According to PET-MAD-S 1.6 (machine-learned potential), 2H-LiNbS2 (space group P63/mmc) (-1% uniaxial strain along [0001]) has a mean phonon thermal conductivity κph at a temperature of 300 K of 15.90 W/m-K, a κL perpendicular to c at 300 K of 21.84 W/m-K, a c-axis lattice thermal conductivity at 300 K of 4.035 W/m-K and a Tr(κL)/3 at 300 K with zero isotopic mass variance of 16.16 W/m-K.
At the DFT (PBEsol) level, zinc-blende InP (space group F-43m) shows a mean phonon thermal conductivity κph at a temperature of 300 K of 62.99 W/m-K and a Tr(κL)/3 at 300 K with zero isotopic mass variance of 63.67 W/m-K. In the lab, InP (F-43m) shows a thermal conductivity of 68 W/(m K) (cubic, 300 K).
At the PET-OMat-S+D3(BJ) (machine-learned potential) level, zinc-blende CdTe (space group #216) shows a mean phonon thermal conductivity κph at a temperature of 300 K of 5.000 W/m-K and a Tr(κL)/3 at 300 K with zero isotopic mass variance of 5.111 W/m-K. When it is measured, the thermal conductivity is 5.222 W/(m K) (295 K, photopyroelectric diffusivity and effusivity).
According to PET-MAD-S 1.6 (machine-learned potential), rock-salt BaTe (uniaxial [001] strain of +0.75%) has a mean phonon thermal conductivity κph at a temperature of 300 K of 7.530 W/m-K, a κL perpendicular to c at 300 K of 7.805 W/m-K, a c-axis lattice thermal conductivity at 300 K of 6.979 W/m-K and a Tr(κL)/3 at 300 K with zero isotopic mass variance of 7.729 W/m-K.